DFT results

Ge1 Ni2 [P63/mmc] by r²SCAN → energy above hull (E_hull) 33 meV atom⁻¹, E_coh per atom 4.62 eV atom⁻¹, total DOS at the Fermi energy 0.60 per eV per atom, γ_band 4.26 mJ/(mol K²), density ρ 9.14 g/cc
Mo1 N2 W1 [P-6m2], on the lattice of ZrWN2 by PBEsol+DMFT → electronic specific-heat coefficient γ 8.864 mJ/(mol K²)
Ti2Cr [I4/mmm] by PBEsol+DMFT → electronic specific-heat coefficient γ 15.375 mJ/(mol K²)
Pd2In2O7 pyrochlore by r²SCAN → vibrational entropy S_vib at T = 50 K 10 J/(mol K), vibrational entropy S_vib at T = 100 K 44 J/(mol K), vibrational entropy S_vib at T = 200 K 122 J/(mol K), vibrational entropy S_vib at T = 298 K 195 J/(mol K), vibrational entropy S_vib at T = 600 K 355 J/(mol K), vibrational entropy S_vib at T = 1000 K 488 J/(mol K)
Zr9Co7In14 [Fm-3m] by r²SCAN → vibrational entropy S_vib at T = 50 K 129 J/(mol K), vibrational entropy S_vib at T = 100 K 408 J/(mol K), vibrational entropy S_vib at T = 200 K 837 J/(mol K), vibrational entropy S_vib at T = 298 K 1116 J/(mol K), vibrational entropy S_vib at T = 600 K 1626 J/(mol K), vibrational entropy S_vib at T = 1000 K 2007 J/(mol K)
B2 La2 N2 Ni1 Pt1 [P-4m2] by PBEsol+DMFT → electronic specific-heat coefficient γ 7.488 mJ/(mol K²)
pyrite CoS2 by r²SCAN → vibrational entropy S_vib at T = 50 K 1.8 J/(mol K), vibrational entropy S_vib at T = 100 K 12.6 J/(mol K), vibrational entropy S_vib at T = 200 K 41.7 J/(mol K), vibrational entropy S_vib at T = 298 K 66.0 J/(mol K), vibrational entropy S_vib at T = 600 K 114.3 J/(mol K), vibrational entropy S_vib at T = 1000 K 151.8 J/(mol K) [experiment: standard entropy 74.79 J/(mol K) (298.15 K, evaluated table of thermochemical data)]
Ag1 Co2 Cu1(11-20) surface [R-3m], 6.5 Å film by PBEsol+DMFT → electronic specific-heat coefficient γ 138.68 mJ/(mol K²)
Ga2 La1 Ni1 Rh1 [P4/nmm] by r²SCAN → energy above hull (E_hull) 42 meV atom⁻¹, E_coh per atom 4.64 eV atom⁻¹, total DOS at the Fermi energy 0.64 per eV per atom, γ_band 7.60 mJ/(mol K²), density ρ 8.03 g/cc
Au2 In1 Pd1 [Fm-3m] by PBEsol+DMFT → electronic specific-heat coefficient γ 3.016 mJ/(mol K²)
TlI-type TlBr by r2SCAN+rVV10 → isochoric heat capacity C_V at T = 50 K 38.6 J/(mol K), isochoric heat capacity C_V at T = 100 K 46.6 J/(mol K), isochoric heat capacity C_V at T = 200 K 49.0 J/(mol K), isochoric heat capacity C_V at T = 298 K 49.4 J/(mol K), isochoric heat capacity C_V at T = 600 K 49.8 J/(mol K), isochoric heat capacity C_V at T = 1000 K 49.8 J/(mol K) [experiment: TlBr (Pm-3m): heat capacity 12.07 cal/(mol K) (298.15 K)]
Zn2TiON2 [P21] by r2SCAN, harmonic, at constant volume → constant-volume heat capacity at 298 K (r2SCAN, harmonic approximation) 112.8 J/(mol K)
Mo2 Nb1 Ta1 [P4/mmm] by GGA-PBEsol → lowest zone-center optical phonon frequency (negative if imaginary) 119.9 cm⁻¹, isotropically averaged linear thermal expansion coefficient (TEC) at 300 K 5.497 10⁻⁶/K, in-plane (⊥ c) coefficient of linear thermal expansion at 300 K 5.601 10⁻⁶/K, CTE ∥ c at 300 K 5.288 10⁻⁶/K, mean Gruneisen parameter ⟨γ⟩ (300 K) 1.653, C_P(T = 300 K) 95.80 J/(mol K)
Cu2Fe3Sn(PO4)6 [P1] by r2SCAN+U → energy above hull (E_hull) 54 meV atom⁻¹, total DOS at the Fermi energy 0.22 per eV per atom, γ_band 18.7 mJ/(mol K²), density ρ 3.75 g/cc, formation enthalpy with spin-orbit coupling -2.036 eV atom⁻¹
Mn3 Si4 Ti2 [Cmce] by r²SCAN → energy above hull (E_hull) 131 meV atom⁻¹, E_coh per atom 4.62 eV atom⁻¹, total DOS at the Fermi energy 0.51 per eV per atom, γ_band 10.71 mJ/(mol K²), density ρ 5.19 g/cc
Mo2 N3 V4 [C2] by PBEsol+DMFT → electronic specific-heat coefficient γ 22.500 mJ/(mol K²)
β-K2SO4-type Cs2SeO4 by r²SCAN → isochoric heat capacity C_V at T = 50 K 69.3 J/(mol K), isochoric heat capacity C_V at T = 100 K 96.6 J/(mol K), isochoric heat capacity C_V at T = 200 K 123.9 J/(mol K), isochoric heat capacity C_V at T = 298 K 140.0 J/(mol K), isochoric heat capacity C_V at T = 600 K 162.4 J/(mol K), isochoric heat capacity C_V at T = 1000 K 169.4 J/(mol K)
Ge1 Ta1 Y1 [I4/mmm] by r²SCAN → energy above hull (E_hull) 37 meV atom⁻¹, E_coh per atom 5.98 eV atom⁻¹, total DOS at the Fermi energy 0.54 per eV per atom, γ_band 3.81 mJ/(mol K²), density ρ 8.98 g/cc, formation enthalpy with spin-orbit coupling -0.664 eV atom⁻¹
BaSrIn2 [P4/mmm] by r²SCAN → energy above hull (E_hull) 29 meV atom⁻¹, E_coh per atom 2.70 eV atom⁻¹, total DOS at the Fermi energy 0.50 per eV per atom, γ_band 4.72 mJ/(mol K²), density ρ 5.24 g/cc
AuSc4Se3 [P2/c] by r²SCAN → energy above hull (E_hull) 38 meV atom⁻¹, E_coh per atom 4.94 eV atom⁻¹, total DOS at the Fermi energy 0.52 per eV per atom, γ_band 9.84 mJ/(mol K²), density ρ 6.12 g/cc, formation enthalpy with spin-orbit coupling -1.568 eV atom⁻¹
Ge2 Mg1 [R-3m] by r²SCAN → entropy at 298.15 K 104.46 J/(mol K)
Ge1 Se2 [Fdd2] by r2SCAN+rVV10 → vibrational entropy S_vib at T = 50 K 22.2 J/(mol K), vibrational entropy S_vib at T = 100 K 48.9 J/(mol K), vibrational entropy S_vib at T = 200 K 89.1 J/(mol K), vibrational entropy S_vib at T = 298 K 116.1 J/(mol K), vibrational entropy S_vib at T = 600 K 166.5 J/(mol K), vibrational entropy S_vib at T = 1000 K 204.3 J/(mol K) [experiment: Ge1 Se2 (phase not stated): standard entropy 112.5 J/(mol K) (298 K)]
B1 Cu2 Dy1 S4 [P3121], element: Dy by r2SCAN, harmonic, at constant volume → constant-volume heat capacity at 298 K (r2SCAN, harmonic approximation) 168.8 J/(mol K)
Ba6 Ca1 Sr12 [R-3] by r²SCAN → energy above hull (E_hull) 55 meV atom⁻¹, E_coh per atom 1.84 eV atom⁻¹, total DOS at the Fermi energy 0.92 per eV per atom, γ_band 41.0 mJ/(mol K²), density ρ 2.74 g/cc